Calculated properties

According to r2SCAN meta-GGA, sodium gallium hydride in #152 has a G of 8.7 GPa and a modulus of elasticity in tension of 22 GPa.
According to r2SCAN+rVV10, CsAlTe2 in #15 has a volume per atom of 40.0 Å³/atom.
According to r2SCAN meta-GGA, Ba4Ti3O10 in #42 has a volume per atom of 14.0 Å³/atom.
At the GGA-PBE level, BaSiN2 in #64 shows a ρ_calc of 5.18 g/cc, a decomposition energy ΔEd (compound minus competing phases) of -117 meV/atom and an energy of cohesion of 5.38 eV atom⁻¹.
At the rev-vdW-DF2 level, ordered SnSe0.5S0.5 in #11 shows a net magnetization of 0.00 Bohr magnetons per atom.
According to r2SCAN+rVV10, rhombohedral K2LiAlF6 in #166 has a volume per atom of 12.1 Å³/atom. Experiment gives it a volume of 12.56 Å³/atom (diffraction).
At the r2SCAN+rVV10 level, NiBi6Br in #12 (without spin polarization) shows a volume per atom of 31.1 Å³/atom.
At the r2SCAN meta-GGA level, PdTe2 in P-3m1 shows an incompressibility of 53 GPa. Experimentally, PdTe2 (P-3m1) has a bulk modulus of 62.9 GPa (trigonal layered CdI2-type, powder, 300 K, high-pressure XRD).
According to r2SCAN meta-GGA, LiCoGe in #194 has a volume per atom of 12.1 Å³/atom.
At the r2SCAN meta-GGA level, CaBe2N2 in I4/mcm shows a ρ_calc of 2.73 g/cc, a decomposition energy ΔEd (compound minus competing phases) of -92 meV/atom and an energy of cohesion of 5.13 eV atom⁻¹.
At the VASP (PBEsol with hybrid band edges) level, SnSe (dopant: Na, doping density: 10^19.6/cm³, growth: 495 °C at anion share 1) shows a log10 of the p-type carrier density in 1/cm³ of 19.61, a common logarithm of the compensating charge per cubic centimetre of 14.83 and a supersaturation Δμ of -0.156 eV.
According to r2SCAN+rVV10, Li2FeTe2 in #72 has a ρ_calc of 4.79 g/cc and an energy of cohesion of 3.33 eV atom⁻¹.
According to r2SCAN meta-GGA, BaMo2N4 in #182 has a ρ_calc of 5.11 g/cc, an energy of cohesion of 5.36 eV atom⁻¹ and a density of states at the Fermi level of 0.282 per eV per atom.
At the r2SCAN+rVV10 level, Li2(HF)2(HF2)2·H2O in #5 shows a calculated band-gap energy of 7.83 eV.
According to r2SCAN+D4, cadmium chloride in #166 has a calculated min. direct gap of 4.248 eV. Experiment gives it a band gap of 6.4 eV (single crystal, near-normal-incidence reflectance).
According to r2SCAN meta-GGA, LaTi(BO3)2 in P-1 has a ρ_calc of 4.41 g/cc, a decomposition energy ΔEd (compound minus competing phases) of 41 meV/atom and an energy of cohesion of 6.89 eV atom⁻¹.